Laboratory data

AgCN2H3 (Pbcm, 28 atoms per cell, 150 K, diffraction) was studied experimentally, and its volume of the conventional unit cell equals 326.9 Å³. Tl2Ba2CaCu2O8 (2212 layered perovskite, I4/mmm, 30 atoms per cell, main phase of sample with nominal composition Tl2Ba2Ca2Cu3O10+x, powder X-ray diffraction) was studied experimentally, and its volume of the conventional unit cell equals 434.3 Å³. BaGd2CoO5 (Immm, 18 atoms per cell, diffraction) was studied experimentally, and its volume of the conventional unit cell equals 256.7 Å³. H5C5SNO (Pbca, 104 atoms per cell, 295 K, diffraction) was studied experimentally, and its volume of the conventional unit cell equals 1127 Å³. As measured, K2CaC2O6 (R-3m, hexagonal axes, Z = 3, diffraction) is found to have a volume of the conventional unit cell of 455.5 Å³. TlSbO3 (2Ha, P-31c, Z = 4) was studied experimentally, and its volume of the conventional unit cell equals 348 Å³. Zr5Sb3Zn (Mn5Si3 type, Zn-filled, P63/mcm, 18 atoms per cell) was studied experimentally, and its volume of the conventional unit cell equals 374.5 Å³. As measured, Ag2HgI4 (I-4, Z = 2, powder) is found to have a volume of the conventional unit cell of 496.5 Å³. As measured, BaPtGe (chiral cubic, P213, 12 atoms per cell, single crystal, 300 K, x-ray diffraction) is found to have a volume of the conventional unit cell of 307.1 Å³. C4H7O4N3S (P21/c, 76 atoms per cell, 293 K, diffraction) was studied experimentally, and its volume of the conventional unit cell equals 743.5 Å³. As measured, NaZr2CoF11 (C2/m, Z = 2, 293 K, diffraction) is found to have a volume of the conventional unit cell of 419.5 Å³. As measured, CuH5C6SO (P212121, 56 atoms per cell, diffraction) is found to have a volume of the conventional unit cell of 592.9 Å³. AuSc (CsCl type, Pm-3m, Z = 1, 298 K) was studied experimentally, and its volume of the conventional unit cell equals 38.27 Å³. KO (Cmce, 16 atoms per cell, diffraction) was studied experimentally, and its volume of the conventional unit cell equals 305.5 Å³. As measured, Yb3SiO (Pnma, Z = 4, diffraction) is found to have a volume of the conventional unit cell of 424.1 Å³. LaN (B1, Fm-3m, 8 atoms per cell) was studied experimentally, and its volume of the conventional unit cell equals 149.3 Å³. As measured, Sr3Al2O6 (Pa-3, Z = 24, 300 K) is found to have a volume of the conventional unit cell of 3986 Å³. As measured, Cu3Al (β1, Fm-3m, 16 atoms per cell, unstable phase, about 300 C) is found to have a volume of the conventional unit cell of 199.2 Å³. Ba2MgWO6 (Fm-3m, Z = 4, single crystal, 300 K, single-crystal X-ray diffraction) was studied experimentally, and its volume of the conventional unit cell equals 533.8 Å³. As measured, H8C6NO2F (P212121, Z = 4, 150 K, diffraction) is found to have a volume of the conventional unit cell of 597.3 Å³. As measured, FeCl3 (α-TiCl3 type, R-3, hexagonal axes, 24 atoms per cell, X-ray diffraction) is found to have a volume of the conventional unit cell of 550.9 Å³. Ba2CdSe3 (Pnma, Z = 4, diffraction) was studied experimentally, and its volume of the conventional unit cell equals 738.9 Å³. HgCN5H2Cl (P21/c, 40 atoms per cell, 296 K, diffraction) was studied experimentally, and its volume of the conventional unit cell equals 491.4 Å³. As measured, ZnMnO3 (trigonal, R-3, hexagonal axes, 30 atoms per cell) is found to have a volume of the conventional unit cell of 294.6 Å³.